{"compound": "RaI₃Br", "space_group": "P1", "method": "PET-MAD-S 1.6 (machine-learned potential)", "E_form [eV atom⁻¹]": -1.46}
{"compound": "La₂NiMnO₆", "space_group": "C2/m", "experiment": "La2NiMnO6 (P21/c): band gap 1.4 eV", "method": "HSE06", "calculated band gap Eg [eV]": 2.62}
{"compound": "Cs₂PbZn₂S₄", "space_group": "C2/m", "method": "r2SCAN", "orientationally averaged effective hole mass (harmonic average) [m₀]": 1.189, "Voigt–Reuss–Hill shear modulus [GPa]": 17.92, "Hill-averaged Young's modulus [GPa]": 44.97, "Poisson's ratio (Hill)": 0.255, "longitudinal sound speed in the polycrystalline material [km/s]": 3.355}
{"compound": "NbRh₅Zn₂", "space_group": "I4/mmm", "method": "r2SCAN", "magnitude of the Zn quadrupole coupling constant [MHz]": 2.81, "max. NQR freq. (Zn) [MHz]": 0.843}
{"compound": "HfZr2Se3Te3", "space_group": "P3m1", "system": "at 3 GPa", "method": "rVV10", "N(E) within ~0.2 eV of EF [states/eV per atom]": 0.283}
{"compound": "Gd3ScO", "space_group": "Pm-3m", "system": "at 4.5 GPa", "method": "PBEsol+SOC", "remark": "not the ground state", "N(E) within ~0.2 eV of EF [states/eV per atom]": 0.933, "largest local spin magnetic moment μ_spin [Bohr magnetons]": 6.803, "largest magnitude of the atomic orbital moment μL [Bohr magnetons]": 0.048}
{"compound": "TiIrRhIn", "space_group": "I4̄m2", "method": "PBEsol", "lowest optical phonon frequency at Γ (imaginary shown as negative) [cm⁻¹]": 138.9}
{"compound": "Ag₂(PF₆)F₂", "space_group": "P3̄m1", "method": "HSE06", "magnitude of the largest Ag magnetic moment within atomic spheres [Bohr magnetons]": 0.30, "magnitude of the largest F magnetic moment within atomic spheres [Bohr magnetons]": 0.12}
{"compound": "Y2SiAt2", "space_group": "R-3m", "method": "r2SCAN+rVV10", "E_form [eV atom⁻¹]": -1.19}
{"compound": "Na₄FeCl₆F", "space_group": "F4̄3m", "method": "r2SCAN+U+rVV10", "max. atomic-sphere spin moment ms [Bohr magnetons]": 4.11}
{"compound": "L12 Ni₃Ge", "system": "-3% biaxial strain in the (111) plane", "method": "CHGNet 0.3.0 (machine-learned potential)", "average volume per atom [A^3/atom]": 11.1}
{"compound": "Y₅CSe₄", "space_group": "I4/mmm", "method": "r2SCAN", "E_form [eV atom⁻¹]": -1.73}
{"compound": "stannite-type Cu₂CdSiTe₄", "system": "+1% biaxial strain in the (110) plane", "method": "evGW@r2SCAN", "calculated min. direct gap [eV]": 0.929}
{"compound": "Zr9C", "space_group": "C2/m", "method": "r2SCAN", "average volume per atom [A^3/atom]": 21.4}
{"compound": "BaAg₂Cl₈", "space_group": "I422", "method": "LDA", "calculated band gap Eg [eV]": 0.60}
{"compound": "Th₂CP", "space_group": "R3̄m", "method": "r2SCAN", "occupied P 3p band centre relative to EF [eV]": -2.78}
{"compound": "NiAlGe", "space_group": "F4̄3m", "system": "at 8 GPa", "method": "PET-OMAD-S (machine-learned potential)", "lowest optical phonon frequency at Γ (imaginary shown as negative) [cm⁻¹]": 238.8}
{"compound": "LaPd₄Cu", "space_group": "P6̄m2", "method": "r2SCAN", "⟨V_Bader⟩(La) [Å^3]": 21.2, "⟨V_Bader⟩(Pd) [Å^3]": 18.2, "⟨V_Bader⟩(Cu) [Å^3]": 13.4}
{"compound": "Hf₃S₂SeTe₃", "system": "neutral selenium on the tellurium site in a sheet, 36-atom cell", "method": "TASK", "CBM depth below vacuum [eV]": 4.23}
{"compound": "Ta₄GaSi", "space_group": "I422", "method": "r2SCAN", "density ρ [g cm⁻³]": 13.88, "decomposition energy (negative if stable) [meV atom⁻¹]": 25, "atomisation energy per atom [eV atom⁻¹]": 7.01, "density of states at the Fermi level [per eV per atom]": 0.48}
{"compound": "Ti₂WB₂C₂", "space_group": "R3̄m", "method": "r2SCAN", "density ρ [g cm⁻³]": 8.11, "decomposition energy (negative if stable) [meV atom⁻¹]": 109, "atomisation energy per atom [eV atom⁻¹]": 7.14, "density of states at the Fermi level [per eV per atom]": 0.23}
{"compound": "RhRuTe₄", "space_group": "P2₁/c", "method": "r2SCAN", "N(EF) [per eV per atom]": 0.61}
{"compound": "Ir₂HgZnIn₄", "space_group": "P4₂/m", "method": "HSE06", "E_form [eV atom⁻¹]": -0.35}
{"compound": "MnAu₆Zn", "space_group": "C2/m", "method": "MS1", "net spin moment [μ_B/atom]": 0.54}
{"compound": "ZrTi3CrMn3Fe4", "space_group": "Cm", "method": "r2SCAN", "net spin moment [μ_B/atom]": 0.88}
{"compound": "Ca₂Au₃GaAl₄", "space_group": "P4̄m2", "system": "(0 0 1) facet, Ca termination above Al", "method": "r2SCAN", "E_vac − EF [eV]": 2.95}
{"compound": "Ag₃Ga₃Al₂", "space_group": "C2/m", "method": "r2SCAN", "worst-axis resistivity scaling figure of merit ρ0 × λ [×10⁻¹⁶ Ω m²]": 17.0}
{"compound": "HBiS₂", "space_group": "C2/m", "method": "LDA", "effective mass of electrons [m₀]": 0.15}
{"compound": "Sc₃NiCu₂", "space_group": "Cmmm", "system": "at 8 GPa", "method": "r2SCAN", "lowest optical phonon frequency at Γ (imaginary shown as negative) [cm⁻¹]": 45.94}
{"compound": "La₂Cu₃Zn₄Al", "space_group": "P4̄m2", "method": "r2SCAN", "average La Bader charge [e]": 1.50, "average Cu Bader charge [e]": -0.59, "average Zn Bader charge [e]": -0.51, "average Al Bader charge [e]": 0.81}
{"compound": "monoclinic AlNbO₄", "system": "silicon incorporated on the aluminum sublattice", "method": "r2SCAN with HSE06 band edges", "remark": "further charges may be stable", "zero-phonon line for hole capture in charge state 0 [eV]": 4.40, "lattice relaxation energy for hole capture by the 0 charge state [eV]": 0.85, "average vibrational quantum for hole capture by a center of charge 0 [meV]": 90, "lower bound on the HR factor for hole capture at charge 0": 9.4, "classical activation energy for non-radiative capture of a hole by the defect with charge 0 [eV]": 3.69, "PL band maximum ħω_max for radiative capture of a VBM hole in charge state 0 [eV]": 3.55}
{"compound": "ordered Ge₀.₃Si₀.₇", "space_group": "R3m", "experiment": "Ge0.3Si0.7 (alloy, amorphous): optical gap 1.5 eV (film, hydrogenated amorphous alloy)", "method": "HSE06", "calculated band gap Eg [eV]": 1.01}